DFT results

When Mo3WSe2S6 (P-6m2) is calculated with r²SCAN and r²SCAN+rVV10 (remark: signs depend on the cell's orientation), the Pockels tensor component r22 (electronic part) is 0.03 pm/V. We ran r²SCAN on CsCr5S8 (C2/m) and found that its VB1–VB2 splitting in the spin channel of the VBM is 0.08 eV. When rock-salt LaSe (Fm-3m) is calculated with GGA-PBEsol, the ρ_calc is 6.634 g/cm3, the avg. NN distance r_NN is 3.010 angstrom, the lattice parameter a is 6.020 angstrom and the ⟨d⟩ from the La site to its 6 NNs is 3.010 angstrom. Experiment gives LaSe (Fm-3m) a = 6.06 Å (diffraction). When a neutral Cl vacancy (next to 1 Cd and 2 Mg) in a sheet of MgCd2Cl6 (27-atom cell, from the pure elements) is calculated with GGA-PBEsol, the defect formation energy is 3.67 eV. We ran r²SCAN with HSE06 band edges on V_Sn in γ-Sn3N4 (site 16d at 0.5 0.5 0.5, in equilibrium with the phases into which the crystal would decompose) (remark: further charges may be stable) and found that its defect formation energy at the valence band maximum (q = -2) is 10.61 eV and its defect formation energy at the valence band maximum (q = -3) is 12.37 eV. We ran r²SCAN+rVV10 with HSE06 band edges on a tetragonal GeO2 (110)/InN (11-20) heterostructure and found that its VBO (GeO2 − InN) is -1.93 eV and its CBO (GeO2 − InN) is 1.14 eV. When RhKCs2I6 (Fm-3m) is calculated with r²SCAN+rVV10, the theoretical smallest same-k valence-to-conduction gap with SOC is 1.24 eV. When PtNiLa2O6 (P21/c) is calculated with r²SCAN+U, the shear modulus is 61.5 GPa, the modulus of elasticity in tension is 165 GPa, the ν is 0.34, the ρ_calc is 8.34 g/cm3, the bulk modulus B is 167 GPa and the universal elastic anisotropy index is 0.47. We ran HSE on TlIF6 (R-3m) and found that its conduction-band effective mass is 1.21 mₑ. We ran r²SCAN+rVV10 on Nb2Tl4S11 (P-1) and found that its E_form is -0.66 eV atom⁻¹. When La4NTeSe2 (Cmcm) is calculated with r²SCAN+rVV10, the volume-specific absorption cross-section σ_abs/V of a small sphere in H₂O (400–700 nm) is 14 μm²/μm³ and the volume-specific absorption cross-section σ_abs/V of a small sphere in H₂O (700–1350 nm) is 18 μm²/μm³. We ran r²SCAN on La4PtZn3 (P4/mmm) and found that its imaginary part of the interband dielectric function at 3 eV is 7.6 and its imaginary part of the interband dielectric function at 5 eV is 10. When Zn6Ir5Mg (Immm) is calculated with r²SCAN, the DOS at E_F is 0.28 per eV per atom. When the (110) face of Co2FeMn (Fm-3m) is calculated with r²SCAN, the surface energy σ is 2.58 J/m². When wurtzite ZnS is calculated with LDA, the compression modulus is 86 GPa. In the lab, it shows a bulk modulus of 80 GPa (energy-dispersive x-ray diffraction in a diamond anvil cell). When p-type conduction in In2CuAsTe2 (I-4m2) is calculated with r²SCAN with spin–orbit coupling (remark: The undoped crystal's own electrons and holes change the coefficient by 10 μV/K or more up to 10¹⁹ per cm³ at 300 K, up to 10¹⁹ at 600 K and up to 10²⁰ at 900 K, and the second set's often at heavier doping and lower temperature too. Those values, of which some even have their sign reversed, hang on the gap, and on giving electrons and holes the same relaxation time. r2SCAN usually makes a gap too narrow. HSE06 gives these bands a gap of 0.44 eV), the Seebeck coefficient (1e+18 cm⁻³ doping, 900 K) is -79 μV/K, the Seebeck coefficient (1e+19 cm⁻³ doping, 900 K) is 22 μV/K, the Seebeck coefficient (1e+20 cm⁻³ doping, 900 K) is 215 μV/K and the Seebeck coefficient (1e+21 cm⁻³ doping, 900 K) is 108 μV/K.